First-principles data

Crystal; Space group; Case; expt.; Functional; Mean atomic volume [A^3/atom]
InSnSiN3; No. 173; -; -; r2SCAN+rVV10; 15.4
La2Co2Al; No. 65; -; -; DFT (r2SCAN); 22.5
CuSnO3; No. 148; -; -; DFT-LDA; 10.9
Ag6P2O6SeS; No. 146; -; -; DFT (PBEsol); 16.6
Na2BeTe2; Ibam; -; -; r2SCAN+rVV10; 26.0
Eu2H3F; No. 164; -; -; hybrid DFT (HSE06); 13.5
ordered Mg0.5Zn0.5Se; No. 187; -; -; PET-MAD-S 1.6 (machine-learned potential); 23.4
BaMg2P2; No. 139; -; -; DFT (r2SCAN); 24.0
Fe8NiRh7; No. 221; -; -; DFT (r2SCAN); 13.2
Ca4Ir4RuAu3; No. 10; -; -; DFT (PBEsol); 18.5
CaMgRh2N2; P4/mmm; -; -; optB86b-vdW; 14.3
BaAu8Bi3; No. 156; -; -; DFT (r2SCAN); 22.7
C11H16O2; No. 4; -; -; r2SCAN+rVV10; 7.9
Na2HgSiS4; No. 121; -; -; DFT-LDA; 23.1
TiVO4; No. 7; -; -; r2SCAN+U; 10.1
palmierite-type Ba3Nb2O8; No. 166; -; volume 17.29 Å³/atom (diffraction); DFT (PBEsol); 17.0
CoAsTe; No. 198; -; -; DFT (r2SCAN); 17.9
TaFeCoSi; No. 216; -; -; PET-OMat-S (machine-learned potential); 12.6
ordered MnRu2Al1.5In1.5; No. 139; -; -; HISS; 15.7
ordered RbI0.8Cl0.2; No. 71; -; -; r2SCAN+rVV10; 45.9
Ag2TiNbS4; Pmmn; -; -; r2SCAN+rVV10; 18.9
Hf11Al3B16; No. 164; -; -; DFT (r2SCAN); 11.9
Pb4SnSe2Te3; No. 160; biaxially strained by -3% in the (0001) plane; -; GFN1-xTB (tight binding); 27.0
Ta3Mo4; No. 160; -; -; DFT (PBEsol); 16.2
ScZr6N8; No. 225; -; -; DFT (r2SCAN); 12.5
Ca5Ni3; No. 140; -; -; DFT (r2SCAN); 24.6
chalcopyrite MgGeSb2; -; -; -; DFT (PBEsol); 31.2
Hf2Ti2CN3; No. 156; -; -; HISS; 10.6
orpiment (As2S3); P21/c; -2.4% uniaxial strain along [001]; unstrained As2S3 (P21/c): volume 23.14 Å³/atom (diffraction); rev-vdW-DF2; 22.6
SnAsTe3; No. 160; -; -; optB86b-vdW; 29.6
CsBeF3; P212121; -; CsBeF3 (Pnma): volume 18.54 Å³/atom (diffraction); DFT (r2SCAN); 18.3
Zr6RuIn; R-3; -; -; DFT (r2SCAN); 21.6